{"formula": "löllingite-type ruthenium diarsenide", "observed": "a = 5.41, b = 6.17 Å (on the paper's own axes), density 8.25 g/cm³ (marcasite, from X-ray cell)", "xc": "GGA-PBEsol", "cell parameter a [Å]": 5.431, "cell length b [Å]": 6.171, "unit-cell parameter c [Å]": 2.967, "ρ_calc [g cm⁻³]": 8.381, "mean nearest-neighbour (NN) spacing [Å]": 2.434, "min. Ru–1NN distance [Å]": 2.434}
{"formula": "CoFe₂SiO₆", "sg": "R3", "xc": "r²SCAN+U", "magnetic moment [Bohr magnetons per atom]": 0.70}
{"formula": "BN (boron nitride)", "sg": "P6̄m2", "case": "two-dimensional (2D) nanosheet, 2 ML", "xc": "rev-vdW-DF2", "energy of cleavage [J/m2]": 0.38}
{"formula": "NaSbO₃ (sodium metaantimonate)", "sg": "Fd3̄m", "xc": "Slack's formula on r²SCAN's elastic constants", "κ_lat at 300 K from Slack's equation [W/mK]": 12.9}